Computed values

compound & space group & case & functional & remark & result & observed \\
\hline
Mg$_2$Ir$_2$Zn$_3$ & C2/m & - & r2SCAN & - & ε′(633 nm) 4.4; imaginary permittivity ε″ at 633 nm 20 & - \\
K$_2$EuCuCl$_6$ & I4/mmm & - & r²SCAN+rVV10 & - & spontaneous magnetization 0.26 T; spin polarization at the Fermi level 100 % & - \\
PdGeS$_3$ & C2/m & germanium-on-sulfur antisite defect, site 4i at 0.42 0 0.71 & r²SCAN+rVV10 with HSE06 band edges & further charges may be stable & FWHM at room temperature of the luminescence from electron capture by a centre of charge +1 0.42 eV & - \\
K$_4$B$_{10}$O$_{15}$(OH)$_4$ & C2/c & (100) surface, H termination above a half layer of O, B, K, a half layer of O, O and O & r2SCAN & - & direction-averaged surface stress (tensile positive) 0.2 N/m & - \\
ScRhCuIn & F$\bar{4}$3m & - & r2SCAN & - & free-carrier plasma frequency 5.59 eV; RMS Fermi velocity 6.07 ×10⁵ m/s; resistivity–mean free path product (ρλ) 9.67 ×10⁻¹⁶ Ω m² & - \\
Li$_2$SrSiO$_4$ & I$\bar{4}$2m & (001) surface & r2SCAN & - & specific surface energy 1.0 J/m^2 & - \\
C10F8 & P21/c & at 1.5 GPa & r²SCAN+D4 & - & cell volume per atom 11 Å³ per atom & C10F8 (P21/c) at ambient pressure: volume = 11.76 Å³/atom (100 K, diffraction) \\
NaMg16Zn15HTe31 & Cm & - & HSEsol & - & net magnetization 0.0 μ_B/atom & - \\
AlO(OH) & P2$_1$/m & - & r2SCAN & - & net magnetization 0.0 μ_B/atom & - \\
pyrite-type MnS$_2$ & - & - & r2SCAN & - & enthalpy of formation -0.7 eV per atom & formation enthalpy = -210 kJ/mol (298 K, thermochemical tables) \\
YTiNi & P4/nmm & - & r2SCAN & - & ε′(633 nm) 3.9; imaginary permittivity ε″ at 633 nm 17 & - \\
GaSnMoO$_6$ & P4$_2$nm & - & r²SCAN+U and HSE06 & - & total (electronic + ionic) dielectric constant 26 & - \\
cubic antiperovskite Sr$_3$PN & - & mobile electrons & r²SCAN with spin–orbit coupling & The undoped crystal's own electrons and holes change the coefficient by 10 μV/K or more up to 10¹⁸ per cm³ at 900 K, and the second set's often at heavier doping and lower temperature too. Those values hang on the gap, and on giving electrons and holes the same relaxation time. r2SCAN usually makes a gap too narrow. HSE06 gives these bands a gap of 1.29 eV & S (600 K, doping 1e+18 cm⁻³) -523 uV/K; S (600 K, doping 1e+19 cm⁻³) -327 uV/K; S (600 K, doping 1e+20 cm⁻³) -149 uV/K; S (600 K, doping 1e+21 cm⁻³) -47 uV/K & - \\
Zn$_6$Te$_5$S & Cm & - & r²SCAN+D3(BJ) & - & a-axis length 7.285 Å; length of lattice vector b 12.62 Å; cell length c 7.407 Å; crystallographic density D$_x$ 5.488 g/cc; mean distance to the closest neighbouring atom 2.521 Å; lattice parameter β (conventional cell) 109.2 ° & - \\
Sr$_2$YAg$_5$S$_6$ & C2/m & - & HSE06 & - & high-frequency relative permittivity 6.05; optical index n 2.46; birefringence Δn 0.125; sub-gap reflectivity R 0.178; electronic polarizability 46.4 Å³ per formula unit & - \\
ordered Sr$_{0.5}$Ca$_{0.5}$YIn$_2$ & R$\bar{3}$m & - & r2SCAN & - & second-order elastic constant C$_{11}$ 92.5 GPa; second-order elastic constant C$_{12}$ 30.4 GPa; second-order elastic constant C$_{13}$ 20.7 GPa; second-order elastic constant C$_{33}$ 97.9 GPa; second-order elastic constant C$_{44}$ 20.3 GPa; second-order elastic constant C$_{14}$ -15.0 GPa & - \\
Sr2Mg6Ag3 & P-62m & - & r2SCAN & - & C$_{abs}$/V of a small sphere in water (400–700 nm) 24 μm²/μm³; C$_{abs}$/V of a small sphere in water (700–1350 nm) 2.4 μm²/μm³ & - \\
WAlO4 & Cmmm & - & HSE06 & - & frequency of the lowest Γ-point optical mode (negative values denote imaginary frequencies) 168.1 1/cm & - \\
Rb2Sc2PaSe6 & C2/m & - & r²SCAN+rVV10 & - & average Bader charge of Rb 0.81 e; average Bader charge of Sc 1.82 e; average Bader charge of Pa 2.11 e; average Bader charge of Se -1.23 e & - \\
HfTa$_5$Nb$_4$ & P4/mmm & - & r2SCAN & metallic, and in good metals electrons carry most of the heat & K/μ 3.53; longitudinal sound velocity 4.31 km s⁻¹; S-wave velocity V$_S$ 1.95 km s⁻¹; mean acoustic wave velocity 2.20 km s⁻¹; Debye temperature (Θ$_D$) 248 K; amorphous limit of the lattice thermal conductivity 0.65 W m-1 K-1 & - \\
Y3Rh7P4 & C2/m & - & r2SCAN & - & shear modulus G 79.5 GPa; Young modulus 207 GPa; Poisson's ratio σ 0.30; crystallographic density D$_x$ 8.39 g/cc; bulk modulus (K) 174 GPa; elastic anisotropy (universal index) 0.21 & - \\
KMg$_4$AsP$_2$ & P4/mmm & - & r²SCAN shifted to the HSE06 gap & - & calculated energy difference ΔE (absorption onset minus band gap) 0.67 eV; direct optical absorption onset E$_{onset}$ at 10 μm⁻¹ 3.34 eV; direct-transition absorption coefficient α(589 nm) 0.00 per μm; η$_{max}$ of an ideal 0.5 μm thick solar cell (direct transitions only) 9.7 % & - \\
MnCoGe & Pnma & - & r2SCAN & - & free-carrier plasma frequency 2.83 eV; RMS Fermi velocity 5.04 ×10⁵ m/s; resistivity–mean free path product (ρλ) 34.7 ×10⁻¹⁶ Ω m²; minimum plasma frequency 2.63 eV; largest principal plasma frequency 2.93 eV; ρ × λ (best axis) 31.4 ×10⁻¹⁶ Ω m² & - \\
TaWO$_4$ & Cmmm & (111) surface, 2 O termination above TaW, from the bulk band edges & r²SCAN+U & - & surface electron affinity 4.0 eV & - \\